DFT results

PbSrSSe in R3m
functional: PET-OMAD-S (machine-learned potential)
E_form: -1.32 eV/atom

Os2NaCs3O9 in P63/mmc
functional: r2SCAN
E_form: -1.55 eV/atom

lautite (CuAsS)
functional: PBEsol
E_form: -0.19 eV/atom
observed: formation enthalpy -0.2215 eV/atom (298 K, EMF with Cu+ solid electrolyte)

C18H6Br2Cl6N in P-1
functional: r²SCAN+rVV10
E_form: 0.04 eV/atom

SrCu2GeS4 in I-42m
functional: HSE06
E_form: -0.91 eV/atom

GeSe in Cmc21
functional: r²SCAN+D4
E_form: -0.18 eV/atom
observed: GeSe (Pnma): formation enthalpy -50.3 kJ/mol (298.15 K, fluorine combustion calorimetry)

Ir6MnLi in Pmmm
functional: r2SCAN
E_form: -0.12 eV/atom

IrCa3 in Pnma
functional: r2SCAN
E_form: -0.33 eV/atom

WFe2O6 in R3m
functional: r2SCAN
E_form: -1.83 eV/atom

CaLa2CBi in P4/mmm
functional: r²SCAN+rVV10
E_form: -0.65 eV/atom

Pt4Cu3YO12 in Im-3
functional: r²SCAN+U
E_form: -1.09 eV/atom

Ir2FeW in I4/mmm
functional: r2SCAN
E_form: -0.25 eV/atom

PdScSi in P-6m2
functional: PBEsol
E_form: -1.00 eV/atom

(B2H4Br2)(H2) in P-1
functional: r²SCAN+rVV10
E_form: -0.18 eV/atom

Sn3Tl2Cl8 in C2/m
functional: r²SCAN+rVV10
E_form: -1.15 eV/atom

SnHfSrS5 in C2/c
functional: r2SCAN
E_form: -1.44 eV/atom